Formula & Space group & Case & experiment & Method & Remark & ω_max(Γ) [cm^-1] \\
\hline
BaCaO6SeSr & F-43m & - & - & r2SCAN & without LO-TO splitting & 745 \\
BeGeN2 & I-42d & biaxially strained by -0.8% in the (100) plane & - & r2SCAN & without LO-TO splitting & 788 \\
PRuSe & P21/c & - & - & r2SCAN & without LO-TO splitting & 382 \\
Zn2SSe & I-42d & -1% biaxial strain in the (110) plane & - & MACE-MPA-0 (machine-learned potential) & without LO-TO splitting & 293 \\
SbO2At & Cmcm & - & - & rVV10 & without LO-TO splitting & 603 \\
AgF2O & C2 & - & - & r2SCAN+rVV10 & without LO-TO splitting & 1590 \\
GaKSi & P-6m2 & - & - & r2SCAN & without LO-TO splitting & 380 \\
FeGa3 & P42/mnm & - & highest zone-centre phonon 332.5 cm⁻¹ (tetragonal, single crystal, 300 K, infrared reflectance) & MACE-MPA-0 (machine-learned potential) & without LO-TO splitting & 321 \\
AlCsH6NaRb & F-43m & biaxially strained by +0.5% in the (001) plane & - & PBEsol & without LO-TO splitting & 1438 \\
NiPdScZn & F-43m & - & - & PBEsol & without LO-TO splitting & 249 \\
ordered SbTe0.5Se2.5 & Cmcm & - & - & r2SCAN+rVV10 & has imaginary modes; without LO-TO splitting & 216 \\
CdIn4P4Se & R3m & +3.6% shear, axes [1-100] and [11-20] & - & r2SCAN & without LO-TO splitting & 327 \\
AuIS2 & C2221 & - & - & HSE06+D3 & without LO-TO splitting & 639 \\
Cu4Se4Zr & I-42m & - & - & r2SCAN & without LO-TO splitting & 298 \\
CaGeSe2 & Pm & - & - & r2SCAN+rVV10 & without LO-TO splitting & 208 \\